{"formula": "BaMoO3(SeO3)", "sg": "P21/c", "case": "(010) surface, ending in half a plane of O over O, Mo, half a plane of O and Se", "xc": "r2SCAN meta-GGA", "computed surface bandgap Eg [eV]": 3.42}
{"formula": "Sn3AuN", "sg": "Pm-3m, no. 221", "xc": "GGA-PBEsol", "longitudinal sound speed in the polycrystalline material [km/s]": 3.028, "aggregate shear-wave velocity VS [km/s]": 1.087, "Debye temperature derived from elastic moduli [K]": 132.1}
{"formula": "MnPdAu2", "sg": "P4/mmm", "xc": "r2SCAN meta-GGA", "reflectivity (450 nm) [%]": 59, "reflectivity (550 nm) [%]": 58, "reflectivity (633 nm) [%]": 62, "reflectivity (650 nm) [%]": 63}
{"formula": "Ni7Ge", "sg": "P-6m2, no. 187", "case": "(0001) biaxial strain, ε = +3.6%", "xc": "r2SCAN-L", "computed band gap Eg [eV]": 0.00}
{"formula": "Ba6PtCu", "sg": "Amm2, no. 38", "xc": "r2SCAN meta-GGA", "theoretical density [g/cm3]": 4.79, "formation energy ΔEcp relative to the most competing phases [meV atom⁻¹]": 78, "cohesive energy per atom [eV atom⁻¹]": 2.95, "DOS at the Fermi level [per eV per atom]": 0.95}
{"formula": "tricalcium tungstate", "sg": "R-3, no. 148", "case": "calcium vacancy (VCa), at the allowed chemical potentials that minimize its formation energy", "xc": "r2SCAN with HSE06 band edges", "formation energy at the VBM for charge state +3 [eV]": 0.70, "formation energy at the VBM for charge state +1 [eV]": 2.31, "formation energy at the VBM for charge state -1 [eV]": 4.93, "formation energy at the VBM for charge state -2 [eV]": 6.87}
{"formula": "Ni2PtZn4", "sg": "I4/mmm, no. 139", "xc": "r2SCAN meta-GGA", "computed band gap Eg [eV]": 0.00}
{"formula": "Y4MnOSe6", "sg": "P6_3mc, no. 186", "case": "T = 300 K", "xc": "r2SCAN meta-GGA", "force from third-order IFCs as % of that from second-order IFCs at classical thermal displacements": 17, "Γ_4ph as a percentage of Γ_total for heat-carrying phonons": 19, "Wigner coherence term as a percentage of total κL": 50}
{"formula": "C2/m CuAl(11-2)/P2_1/c SrBiO3(10-1) junction", "xc": "r2SCAN+rVV10", "shortest interfacial contact distance [Å]": 1.71, "interface dipole barrier [eV]": 0.48}
{"formula": "ThAgPO", "sg": "P4/nmm, no. 129", "xc": "r2SCAN meta-GGA", "CBM effective mass [m_0]": 0.21}
{"formula": "R-3c AlF3(01-12)/R-3m Bi2Se3(0001) junction", "xc": "r2SCAN+rVV10", "work of separation W_sep [J m⁻²]": 0.192, "shortest interfacial contact distance [Å]": 2.93, "interface dipole barrier [eV]": 0.145}
{"formula": "YZrSb2", "sg": "R-3m, no. 166", "xc": "r2SCAN+rVV10", "elastic modulus c11 [GPa]": 137, "elastic modulus c12 [GPa]": 41.8, "elastic modulus c13 [GPa]": 65.2, "elastic modulus c33 [GPa]": 117, "elastic modulus c44 [GPa]": 69.6, "elastic modulus c14 [GPa]": 31.0}
{"formula": "CsHgI3", "sg": "C2/m, no. 12", "xc": "r2SCAN+rVV10", "mean atomic volume [Å³/atom]": 45.1}
{"formula": "Ca4Ni4Al", "sg": "C2/m, no. 12", "xc": "r2SCAN meta-GGA", "shortest center-to-vertex distance in the Ni coordination polyhedron [Å]": 2.306, "longest center-to-vertex distance in the Ni coordination polyhedron [Å]": 2.614}
{"formula": "Zr4InPN2", "sg": "P-6m2, no. 187", "xc": "r2SCAN meta-GGA", "mean Zr Bader volume [Å³]": 13.8, "mean In Bader volume [Å³]": 28.5, "mean P Bader volume [Å³]": 21.1, "mean N Bader volume [Å³]": 13.0}
{"formula": "RbNaLiAsCl6", "sg": "R3, no. 146", "xc": "GGA-PBEsol", "remark": "doubtful", "hole conductivity effective mass (directional harmonic mean) [m_0]": 4.776}
{"formula": "BiRuTe", "sg": "P2_1/c, no. 14", "case": "T = 600 K", "xc": "r2SCAN meta-GGA", "force from third-order IFCs as % of that from second-order IFCs at classical thermal displacements": 19, "Γ_4ph as a percentage of Γ_total for heat-carrying phonons": 4, "Wigner coherence term as a percentage of total κL": 2}
{"formula": "a-Ta0.7Zr0.3O2.35 on a GaN substrate", "xc": "r2SCAN with hybrid band edges", "remark": "a learned potential made the glass", "valence band offset (barrier for holes) [eV]": 1.093}
{"formula": "iodine", "sg": "I4/mmm, no. 139", "xc": "optB88-vdW", "mean atomic volume [Å³/atom]": 41.2, "expt.": "I (Cmce): volume = 41.15 Å³/atom (100 K, diffraction)"}
{"formula": "Te73Ge19Se8 glass", "xc": "r2SCAN+rVV10", "remark": "a learned potential made the glass; its conductivities tend to be high", "minimum thermal conductivity at 300 K (Cahill-Pohl model) [W m⁻¹ K⁻¹]": 0.22, "high-T Cahill-Watson-Pohl minimum thermal conductivity [W m⁻¹ K⁻¹]": 0.22, "vL [km/s]": 2.08, "transverse sound velocity vt [km/s]": 1.11}
{"formula": "In0.1875Al0.375Ga0.4375N/GaN heterojunction, coherently strained to (0001)-oriented ZnO", "xc": "HSE06+SOC", "Ec(GaN) - Ec(In0.1875Al0.375Ga0.4375N) [eV]": 0.040, "computed band gap Eg of In0.1875Al0.375Ga0.4375N [eV]": 3.158, "computed band gap Eg of GaN [eV]": 3.036}
{"formula": "K2Ag5In4", "sg": "Fmmm, no. 69", "xc": "r2SCAN, for the best-conducting or the mean polarisation", "lowest plasmon energy ħω_p (highest-conductivity or averaged polarization) [eV]": 8.78}
{"formula": "silicon disulfide", "sg": "I2_13, no. 199", "xc": "HSE06 hybrid DFT", "computed band gap Eg [eV]": 4.17}
{"formula": "Imma MgB7(010)/P-4m2 AlGaAs2(100) [zincblende (110)]", "xc": "r2SCAN+rVV10 with HSE06 band edges", "Ev(MgB7) - Ev(AlGaAs2) [eV]": 0.68, "Ec(MgB7) - Ec(AlGaAs2) [eV]": 1.08}